crystal & symmetry & functional & calculated band gap [eV] & expt. \\
\hline
BCeRh3 & Pm-3m, No. 221 & r²SCAN & 0.00 & band gap 0 eV (a metal, no gap) \\